DFT results

Q: What does r2SCAN+rVV10 give for La$_6$AsP$_2$Te$_3$ (space group C2/m)?
A: The shear modulus is 37.9 GPa, the Young modulus is 95.8 GPa, the Poisson's coefficient ν is 0.26, the crystallographic density D$_x$ is 6.07 g/cm^3, the bulk modulus of elasticity is 67.7 GPa and the universal anisotropy index A^U is 1.6.

Q: What does r2SCAN meta-GGA give for Ag3Mg2SbO6 (space group P3112)?
A: The shear modulus is 41.4 GPa, the Young modulus is 112 GPa, the Poisson's coefficient ν is 0.35, the crystallographic density D$_x$ is 6.32 g/cm^3, the bulk modulus of elasticity is 116 GPa and the universal anisotropy index A^U is 7.0.

Task: estimate the r2SCAN+rVV10 result for AlTeI (space group Pnma).
Answer: shear modulus 11 GPa and Young modulus 28 GPa

Task: estimate the r2SCAN meta-GGA result for CaZn$_2$Ga$_2$ (space group I4/mmm).
Answer: shear modulus 32.5 GPa, Young modulus 83.5 GPa, Poisson's coefficient ν 0.28, crystallographic density D$_x$ 5.48 g/cm^3, bulk modulus of elasticity 63.2 GPa and universal anisotropy index A^U 0.45

Q: What does r2SCAN meta-GGA give for CrFe$_2$Rh$_9$ (space group P4/mmm)?
A: The shear modulus is 128 GPa, the Young modulus is 327 GPa, the Poisson's coefficient ν is 0.27, the crystallographic density D$_x$ is 11.2 g/cm^3, the bulk modulus of elasticity is 241 GPa and the universal anisotropy index A^U is 0.65.

Task: estimate the r2SCAN meta-GGA result for LuOs$_2$Al$_{10}$ (space group Cmcm).
Answer: shear modulus 79.0 GPa, Young modulus 198 GPa, Poisson's coefficient ν 0.25, crystallographic density D$_x$ 6.59 g/cm^3, bulk modulus of elasticity 132 GPa and universal anisotropy index A^U 0.21

As measured, C (Fd-3m) has a shear modulus of 530.6 GPa (diamond, 300 K) and a Young's modulus of 1000 GPa (diamond).
Task: estimate the r2SCAN meta-GGA result for cubic diamond (carbon).
Answer: shear modulus 548 GPa and Young modulus 1171 GPa

Task: estimate the r2SCAN meta-GGA result for Sc3Cu3Ge2Si (space group P-62m).
Answer: shear modulus 79.7 GPa, Young modulus 195 GPa, Poisson's coefficient ν 0.22, crystallographic density D$_x$ 5.81 g/cm^3, bulk modulus of elasticity 116 GPa and universal anisotropy index A^U 0.13

In the lab, HfO2 (P21/c) shows a shear modulus of 109.2 GPa (powder, sonic resonance at room temperature). In the lab, HfO2 (monoclinic, P21/c) shows a Young's modulus of 240 GPa (298 K).
Q: What does r2SCAN meta-GGA give for ferroelectric orthorhombic hafnium oxide?
A: The shear modulus is 119 GPa and the Young modulus is 302 GPa.

Task: estimate the r2SCAN+rVV10 result for V6Si4O13F2 (space group P-1).
Answer: shear modulus 35 GPa and Young modulus 88 GPa

Task: estimate the r2SCAN meta-GGA result for CaYMgZn (space group P4mm).
Answer: shear modulus 19.7 GPa, Young modulus 50.6 GPa, Poisson's coefficient ν 0.29, crystallographic density D$_x$ 3.45 g/cm^3, bulk modulus of elasticity 38.7 GPa and universal anisotropy index A^U 4.6

Experiment gives V3Ga2N (P4132) a density of 7.01 g/cm³ (cubic, calculated from X-ray cell).
Task: estimate the r2SCAN meta-GGA result for V$_3$Ga$_2$N (space group P4$_1$32).
Answer: shear modulus 122 GPa, Young modulus 309 GPa, Poisson's coefficient ν 0.26, crystallographic density D$_x$ 7.22 g/cm^3, bulk modulus of elasticity 215 GPa and universal anisotropy index A^U 0.01